crystal	symmetry	functional	remark	result	measured
orthorhombic CuAsTe₃	Cmc2₁, no. 36	HSE06	-	theoretical band-gap energy 0.26 eV	-
TlAg2TcCl8	P-1	r²SCAN+rVV10	-	net magnetization 0.00 Bohr magnetons per atom	-
tetragonal Zn₂Fe₂Ba₂As₃P	P4mm, no. 99	r2SCAN	-	mass density 5.92 g/cm^3; E_hull (compound itself excluded from the hull) 19 meV atom⁻¹; atomisation energy per atom 3.61 eV atom⁻¹; total DOS at the Fermi energy 0.04 per eV per atom	-
rhombohedral MgBa₂B₆O₁₂	R3̄, no. 148	G0W0@r²SCAN	-	theoretical G0W0 band gap 8.67 eV	optical gap = 6.97 eV (single crystal, UV transmission cut-off)
Cs2ZnPb	Cmcm	r2SCAN	-	theoretical band-gap energy 0.69 eV	-
monoclinic In₃Al₂Cu₃Ni₂	Cm, no. 8	LDA	doubtful: it includes the strain energy of another functional's geometry	formation energy -0.20 eV atom⁻¹	-
cubic Ir₂U	Fd3̄m, no. 227	r2SCAN	-	small-sphere absorption in water over the 400–700 nm range 9.7 μm²/μm³; small-sphere absorption in water over the 700–1350 nm range 2.9 μm²/μm³	-
hexagonal Ta₂Zr₃Ge₃	P6₃/mcm, no. 193	r2SCAN	-	number of electrons in occupied 4d states per Zr atom 3.1; occupied Zr 4d band center relative to the Fermi level -2.27 eV; number of electrons in occupied 5d states per Ta atom 4.1; occupied Ta 5d band center relative to the Fermi level -2.52 eV; number of electrons in occupied 4s states per Ge atom 1.3; occupied Ge 4s band center relative to the Fermi level -9.58 eV	-